First-principles data

Compound, Symmetry, Case, experimental value, Method, Remark, E_f [eV per atom]
Ba₃Al₄O₉, "C2, no. 5", -, -, r2SCAN meta-GGA, -, -3.24
GaYN₂, "P4̄m2, no. 115", -, -, DFT (PBEsol), -, -0.91
MnCoAs, "Pnma, no. 62", -, -, r2SCAN meta-GGA, -, -0.28
V3Sn, Cmcm, no spin, "V3Sn (cubic, Pm-3n): formation enthalpy = -0.173 eV/atom (298 K)", r2SCAN meta-GGA, -, -0.07
Mo₂PtCu, "P4mm, no. 99", -, -, DFT (PBE), doubtful: it includes the strain energy of another functional's geometry, 0.03
KCd₄As₃, "R3̄m, no. 166", -, -, r2SCAN+rVV10, -, -0.34
CsAuF₂, "P4/mmm, no. 123", -, -, r2SCAN meta-GGA, -, -1.85
Y3MgTl2, P-3m1, -, -, DFT (PBEsol), -, -0.40
Zn₂Fe₃CrO₈, "R3̄m, no. 166", -, -, r2SCAN+U, -, -1.84
InGaAlP₃, "P3m1, no. 156", -, -, DFT-LDA, -, -0.40
L12 Pt₃Sn, "Pm3̄m, no. 221", -, "formation enthalpy = -200 kJ/mol (at 298 K, by direct calorimetry)", DFT (PBE), -, -0.37
Cu2HgI4, P-42m, -, -, PBEsol+D3(BJ), doubtful: it includes the strain energy of another functional's geometry, -0.46